DFT results

Crystal; Space group; System; observed; Method; Average volume per atom [Å3/atom]
ScAl2Ga2N5; I-4m2; -0.5% biaxial strain in the (001) plane; -; HSE; 11.5
Mn9Si2Ge; P-3m1; -; -; r²SCAN; 12.9
CdGa4Sb4S; R3m; -; -; r2SCAN+rVV10; 27.8
Rb2Mn2(SO4)3 langbeinite; -; -; volume 14.02 Å³/atom (294 K, diffraction); r2SCAN+U; 14.1
C24H24O18Yb2; P-1; -; -; r2SCAN+rVV10; 9.7
Sn0.63Hf0.37Se2; P-3m1; random alloy; -; r2SCAN+rVV10; 26.2
Zr6MoIn5; P2/m; -; -; r²SCAN; 21.4
NbGe2; P6222; -; -; r²SCAN; 16.2
Na2TlInBr4; P2/m; -; -; DFT-LDA; 28.4
Sn2O(CO3); P2_12_12_1; -; -; r²SCAN; 16.4
MnFeSi2; P2_1; -; -; GGA-PBEsol; 10.9
YAlSe3; P3m1; -; -; DFT-LDA; 25.4
La2GaNiB2N2; P-4m2; -; -; HISS+SOC; 13.5
CaTiSeO6; P-31c; -; -; r²SCAN; 12.0
Ag2GeS3; Cmc2_1; +2.4% biaxial strain in the (100) plane; unstrained Ag2GeS3 (Cmc21): volume 22.06 Å³/atom (diffraction); SevenNet-l3i5 (machine-learned potential); 23.2
CaIrCu; Imma; -; -; r²SCAN; 17.1
Y3HfInAlSi4; Pm; -; -; revTPSS; 19.6
YRh2B2C; I4/mmm; at 10 GPa; -; GGA-PBEsol; 11.5
cubic Laves phase PrPt2; -; -; volume 19.09 Å³/atom (diffraction); r²SCAN; 19.7
Ba2CuZnFe2F14; C2/c; -; -; r2SCAN+U; 13.1
CoSn-type PtTl; -; -; -; r2SCAN+rVV10; 21.5
Cs2K2B10O17; C2/c; -; volume 13.21 Å³/atom (diffraction); r²SCAN; 13.4
MgGa2SSe3; P1; -; -; r²SCAN; 24.7
La8As4PSe3; R-3m; -; -; r2SCAN+rVV10; 28.7
ZrTiSi; P-62m; -; -; HISS; 17.3
Ca2PdAu3In2; P3m1; at 2 GPa; -; r2SCAN+SOC; 21.1
Ti3MoC3N; Amm2; -; -; AM05; 9.8
NaBrF6; R-3m; -; -; DFT-LDA; 12.3
Y2Ag2GeSi; P-6m2; -; -; r²SCAN; 21.0
La6MgGe2Se14; P3; -; -; r2SCAN+rVV10; 26.5
Zr2AlN; P6_3/mmc; -; -; r²SCAN; 16.4
Fe3Ir13; Amm2; -; -; r²SCAN; 13.9